Calculated properties

- Mg(OH)2·H2O (space group P1, no. 1): r2SCAN+D3 theoretical E_g (direct) 4.78 eV
- CoFeMo2N4 (space group P21/m, no. 11): r2SCAN largest atomic magnetic moment 3.28 Bohr magnetons, magnetisation μ_0M 0.00 T, magnitude of the spin polarisation of the Fermi-level density of states 0.0 %
- tin(II) iodide (space group P-3m1, no. 164): r2SCAN conduction-band effective mass 0.37 m₀
- YbBiO4 (space group Fddd, no. 70): r2SCAN (remark: the magnetic order is undecided) largest atomic magnetic moment 0.91 Bohr magnetons, magnetisation μ_0M 0.00 T
- strontium digermanide (space group P6/mmm, no. 191): r2SCAN+D3(BJ)-ATM electronic density of states near the Fermi level (within about 0.2 eV) 0.422 states/eV per atom, Fermi-surface average of v_F 7.302 10⁵ m/s
- K3AgCoO4 (space group C2, no. 5): r2SCAN mass density 2.97 g/cm3, cohesive energy 3.54 eV atom⁻¹
- scandium arsenide (space group Fm-3m, no. 225), using the ScP cell parameters: r2SCAN electronic density of states near the Fermi level (within about 0.2 eV) 0.111 states/eV per atom, unscreened plasma energy averaged over polarisation directions 3.098 eV, ⟨ρλ⟩ (orientational average) 40.98 10⁻¹⁶ Ω m²
- Ac2HAsO2 (space group P3m1): HSE06 theoretical E_g (direct) 1.41 eV
- MgZr (space group Pm-3m, no. 221): r2SCAN bulk modulus 74 GPa
- calcium pyrosulfate (space group C2, no. 5): r2SCAN net magnetization 0.00 μB per atom
- lithium aluminate (space group Pna21, no. 33): HSE06 net magnetization 0.00 μB per atom
- φ-AgIn2, (001) in-plane biaxial strain of +1%: PBEsol mean atomic volume 22.0 Å^3/atom; vs experiment: unstrained AgIn2 (I4/mcm): volume = 22.17 Å³/atom (diffraction)
- CuCr2O4 (space group I41md): r2SCAN mean atomic volume 10.0 Å^3/atom; vs experiment: CuCr2O4 (I41/amd): volume = 10.10 Å³/atom (293 K, diffraction)
- WMo3S8 (space group Pm, no. 6), two-dimensional crystal, N = 2 layers: SevenNet-l3i5+D3(BJ) (machine-learned potential) energy of cleavage 0.56 J m⁻²
- LuAuO2 (space group P63/mmc, no. 194): r2SCAN+rVV10 net magnetization 0.00 μB per atom
- Sc2OCl2 (space group P-3m1, no. 164): r2SCAN+rVV10 bandwidth of hyperbolic dispersion 1.08 eV, C* (CIE L*C*h) 11, CIELAB L* 74, a* value 10, color coordinate b* -3, solar absorptance of a flat surface 46 %